First-principles data

B5LiNa2O14P2 (P21/m) / r2SCAN shifted to the HSE06 gap / long-wavelength refractive index: 1.50 / optical permittivity ε_opt: 2.24 / refractive index at a wavelength of 589 nm: 1.50 / zero-frequency electronic birefringence Δn(0): 0.032 / birefringence at 589 nm: 0.033 / ν_d: 90
BiInS2 (bismuth indium sulfide) (R3m) / r2SCAN shifted to the HSE06 gap + SOC / long-wavelength refractive index: 4.33 / optical permittivity ε_opt: 18.7 / refractive index at a wavelength of 589 nm: 4.03 / zero-frequency electronic birefringence Δn(0): 0.152 / birefringence at 589 nm: 0.210 / direct absorption onset at α = 1 μm⁻¹: 0.34 eV
NdTaO4 (neodymium tantalum oxide) (P2/c) / r2SCAN shifted to the HSE06 gap / long-wavelength refractive index: 2.04 / optical permittivity ε_opt: 4.14 / refractive index at a wavelength of 589 nm: 2.07 / zero-frequency electronic birefringence Δn(0): 0.122 / birefringence at 589 nm: 0.133 / ν_d: 42; vs expt.: NdTaO4 (M-type fergusonite, I2/a, C2/c): electronic permittivity 4.57 (ceramic, 300 K, infrared reflectivity fit)
C12H14CuO7P2 (C2/c) / r2SCAN+rVV10 shifted to the HSE06 gap / long-wavelength refractive index: 1.67 / optical permittivity ε_opt: 2.80 / refractive index at a wavelength of 589 nm: 1.70 / zero-frequency electronic birefringence Δn(0): 0.177 / birefringence at 589 nm: 0.192 / ν_d: 40
Na2CaBiH (sodium calcium bismuth hydride) (P4/mmm) / r2SCAN shifted to the HSE06 gap + SOC / long-wavelength refractive index: 2.86 / optical permittivity ε_opt: 8.20 / refractive index at a wavelength of 589 nm: 3.45 / zero-frequency electronic birefringence Δn(0): 0.329 / birefringence at 589 nm: 0.270 / direct absorption onset at α = 1 μm⁻¹: 1.46 eV
B2CsF8Na (R-3) / r2SCAN shifted to the HSE06 gap / long-wavelength refractive index: 1.35 / optical permittivity ε_opt: 1.82 / refractive index at a wavelength of 589 nm: 1.35 / zero-frequency electronic birefringence Δn(0): 0.003 / birefringence at 589 nm: 0.003 / ν_d: 130
AgCuF3 (silver copper fluoride) (P21/c) / r2SCAN shifted to the HSE06 gap / long-wavelength refractive index: 1.75 / optical permittivity ε_opt: 3.05 / refractive index at a wavelength of 589 nm: 1.80 / zero-frequency electronic birefringence Δn(0): 0.073 / birefringence at 589 nm: 0.098 / ν_d: 16
Cs4RhO5 (cesium rhodium oxide) (I4) / r2SCAN shifted to the HSE06 gap / long-wavelength refractive index: 2.09 / optical permittivity ε_opt: 4.39 / refractive index at a wavelength of 589 nm: 2.50 / zero-frequency electronic birefringence Δn(0): 0.275 / birefringence at 589 nm: 0.619 / direct absorption onset at α = 1 μm⁻¹: 2.16 eV
Ag2HfCl6 (silver hafnium chloride) (P-31m) / r2SCAN+rVV10 shifted to the HSE06 gap / long-wavelength refractive index: 1.90 / optical permittivity ε_opt: 3.60 / refractive index at a wavelength of 589 nm: 1.94 / zero-frequency electronic birefringence Δn(0): 0.057 / birefringence at 589 nm: 0.066 / ν_d: 28
Mo3Se2Te6W (P3m1) / r2SCAN+rVV10 shifted to the HSE06 gap / long-wavelength refractive index: 3.90 / optical permittivity ε_opt: 15.2 / refractive index at a wavelength of 589 nm: 4.68 / zero-frequency electronic birefringence Δn(0): 0.810 / birefringence at 589 nm: 0.954 / direct absorption onset at α = 1 μm⁻¹: 1.31 eV
CuCr2PaO8 (I-4m2) / r2SCAN+U shifted to the HSE06 gap / long-wavelength refractive index: 2.67 / optical permittivity ε_opt: 7.13 / refractive index at a wavelength of 589 nm: 3.46 / zero-frequency electronic birefringence Δn(0): 0.053 / birefringence at 589 nm: 0.492 / direct absorption onset at α = 1 μm⁻¹: 1.64 eV
BaLaMnTe4 (barium lanthanum manganese telluride) (P21/m) / r2SCAN+rVV10 shifted to the HSE06 gap / long-wavelength refractive index: 4.48 / optical permittivity ε_opt: 20.0 / zero-frequency electronic birefringence Δn(0): 3.891 / birefringence at 589 nm: 2.110 / direct absorption onset at α = 1 μm⁻¹: 0.76 eV / theoretical E_onset − E_g: 0.01 eV
K7TaAs4 (potassium tantalum arsenide) (Pmn21) / r2SCAN+rVV10 shifted to the HSE06 gap / long-wavelength refractive index: 2.46 / optical permittivity ε_opt: 6.06 / refractive index at a wavelength of 589 nm: 3.44 / zero-frequency electronic birefringence Δn(0): 0.045 / birefringence at 589 nm: 0.094 / direct absorption onset at α = 1 μm⁻¹: 1.98 eV
Sb2Se3 (R-3c) / r2SCAN+rVV10 shifted to the HSE06 gap / long-wavelength refractive index: 4.43 / optical permittivity ε_opt: 19.6 / refractive index at a wavelength of 589 nm: 5.21 / zero-frequency electronic birefringence Δn(0): 0.194 / birefringence at 589 nm: 0.248 / direct absorption onset at α = 1 μm⁻¹: 0.65 eV; vs expt.: Sb2Se3 (Sb2S3 type, Pnma): electronic permittivity 13.7 (single crystal, in the basal plane, 300 K, infrared reflectivity); Sb2Se3 (amorphous): refractive index 3.66 (at 800 nm, ellipsometry)
Li3PdGa3O8 (lithium palladium gallium oxide) (R-3m) / r2SCAN shifted to the HSE06 gap / long-wavelength refractive index: 2.03 / optical permittivity ε_opt: 4.12 / refractive index at a wavelength of 589 nm: 2.09 / zero-frequency electronic birefringence Δn(0): 0.157 / birefringence at 589 nm: 0.178 / ν_d: 25
YbY2S4 (I-42d) / r2SCAN shifted to the HSE06 gap / long-wavelength refractive index: 2.75 / optical permittivity ε_opt: 7.58 / refractive index at a wavelength of 589 nm: 3.40 / zero-frequency electronic birefringence Δn(0): 0.049 / birefringence at 589 nm: 0.360 / direct absorption onset at α = 1 μm⁻¹: 1.76 eV
CaF12Sb2 (C2) / r2SCAN+rVV10 shifted to the HSE06 gap / long-wavelength refractive index: 1.45 / optical permittivity ε_opt: 2.10 / refractive index at a wavelength of 589 nm: 1.46 / zero-frequency electronic birefringence Δn(0): 0.004 / birefringence at 589 nm: 0.005 / ν_d: 84
MgAlF5·2H2O (Imma) / r2SCAN shifted to the HSE06 gap / long-wavelength refractive index: 1.39 / optical permittivity ε_opt: 1.92 / refractive index at a wavelength of 589 nm: 1.39 / zero-frequency electronic birefringence Δn(0): 0.036 / birefringence at 589 nm: 0.036 / ν_d: 120
Rb3Li2PuF9 (P-3m1) / r2SCAN shifted to the HSE06 gap / long-wavelength refractive index: 1.47 / optical permittivity ε_opt: 2.16 / refractive index at a wavelength of 589 nm: 1.48 / zero-frequency electronic birefringence Δn(0): 0.026 / birefringence at 589 nm: 0.027 / ν_d: 87
Ca2CrRuO6 (calcium chromium ruthenium oxide) (C2/m) / r2SCAN+U shifted to the HSE06 gap / long-wavelength refractive index: 2.61 / optical permittivity ε_opt: 6.80 / refractive index at a wavelength of 589 nm: 3.29 / zero-frequency electronic birefringence Δn(0): 0.035 / birefringence at 589 nm: 0.117 / direct absorption onset at α = 1 μm⁻¹: 2.07 eV
TlGdSe2 (thallium gadolinium selenide) (R-3m) / r2SCAN+rVV10 shifted to the HSE06 gap / long-wavelength refractive index: 2.75 / optical permittivity ε_opt: 7.55 / refractive index at a wavelength of 589 nm: 3.03 / zero-frequency electronic birefringence Δn(0): 0.068 / birefringence at 589 nm: 0.081 / direct absorption onset at α = 1 μm⁻¹: 2.68 eV
NaTl2InBr6 (sodium thallium indium bromide) (R-3) / r2SCAN+rVV10 shifted to the HSE06 gap / long-wavelength refractive index: 2.01 / optical permittivity ε_opt: 4.03 / refractive index at a wavelength of 589 nm: 2.08 / zero-frequency electronic birefringence Δn(0): 0.020 / birefringence at 589 nm: 0.020 / ν_d: 19
CaCu2O20Si8 (P-421c) / r2SCAN shifted to the HSE06 gap / long-wavelength refractive index: 1.69 / optical permittivity ε_opt: 2.86 / refractive index at a wavelength of 589 nm: 1.74 / zero-frequency electronic birefringence Δn(0): 0.202 / birefringence at 589 nm: 0.260 / ν_d: 15
Rb2PuCl5 (Pnma) / r2SCAN+rVV10 shifted to the HSE06 gap / long-wavelength refractive index: 1.68 / optical permittivity ε_opt: 2.82 / refractive index at a wavelength of 589 nm: 1.70 / zero-frequency electronic birefringence Δn(0): 0.012 / birefringence at 589 nm: 0.017 / ν_d: 48